formula  space group  case  functional  remark  result
MnNb35N18  Cm  pH: 7  a Pourbaix diagram (r²SCAN, with tabulated energies of ions and oxides)  -  Pourbaix decomposition energy at pH 7 and 1.23 V 5.56 eV per atom; fraction of non-O, non-H atoms dissolved or released as gas at pH 7 and 1.23 V 33 %; Pilling–Bedworth ratio for the O-containing solids formed at pH 7 and 1.23 V 2.1
Cd0.6875Mg0.3125Se/CdS0.1875Se0.8125 heterostructure, pseudomorphic on ZnTe(001)  -  -  HSE06+SOC  -  conduction band offset E_c(second layer) − E_c(first layer) -0.334 eV; valence band offset E_v(first layer) − E_v(second layer) -0.129 eV; computed energy gap of the first layer 1.937 eV; computed energy gap of the second layer 1.474 eV
Au2BiScSe4  Amm2  -  GGA-PBEsol  -  formation energy -0.4 eV per atom
C24H26N2O18  P-1  -  r²SCAN+rVV10  -  formation energy relative to the convex hull 139 meV/atom; cohesive energy (E_coh) 5.00 eV per atom; ρ 1.72 g/cm3
La3Bi2Te  Immm  -  SG4  -  formation energy -1.3 eV per atom
CaYAl3O7  P2_1  -  r²SCAN  without LO-TO splitting  highest Γ-point phonon frequency 926 cm-1
LuBiO3  C2/c  Cl dopant on an O site, on the 8f position with (x, y, z) = (0.17, 0.46, 0.37)  r²SCAN with HSE06 band edges  -  transition level ε(+/0) measured from the VBM 3.20 eV; transition level ε(+/0) measured down from the CBM 0.90 eV
Mn2Rh3As  P-3m1  -  PET-OMat-S (machine-learned potential)  -  formation energy -0.3 eV per atom
M-LiTa3O8  -  Ta-on-Li antisite, at the chemical potential limit most favorable to the defect  r²SCAN with HSE06 band edges  further charges may be stable  formation energy at the VBM for charge state +4 -14.94 eV; formation energy at the VBM for charge state +3 -10.94 eV; formation energy at the VBM for charge state +2 -6.89 eV
Pt2Ni3Pb4  P3m1  at a pressure of 3 GPa  r²SCAN  -  N(E) within ~0.2 eV of E_F 0.485 states/eV per atom
BaNiCuAs2  I-4m2  (101) facet, As-terminated, with Ni beneath  r²SCAN  -  work function Φ 4.3 eV
Ag8Sn  I4/mmm  (001) facet, 4.1 Å thick layer  HSE06  -  computed energy gap 0.0 eV
Ac2CoSnO6  C2/m  neutral Ac vacancy, 30-atom host supercell  HSE06  not the ground state  computed largest gap near E_F 2.468 eV; computed gap between the highest occupied and lowest unoccupied levels 2.468 eV; net magnetic moment of the simulation cell (spin only) 12 Bohr magnetons; largest local magnetic moment (spin contribution) 3.157 Bohr magnetons
GaY2Ag  Fm-3m  fixed MgY2Ag cell  AM05  -  computed energy gap 0.0 eV
strontium germanate  P-1  Li dopant on a Sr site, 2i site at (0.42, 0.84, 0.99), under the growth conditions most favorable for the defect  r²SCAN with HSE06 band edges  further charges may be stable  energy of defect formation with the Fermi level at the gap centre 1.01 eV
K3CdZn2F9  P-3m1  -  r²SCAN shifted to the HSE06 gap  -  photon energy hν at the 1 per micron onset of direct absorption 7.71 eV; computed onset energy in excess of the band gap E_g 1.89 eV; photon energy hν at the 10 per micron onset of direct absorption 7.98 eV; absorption coefficient at 589 nm from direct transitions 0.00 per μm; ideal solar cell efficiency for a 0.5 μm thick absorber with direct absorption only 0.0 %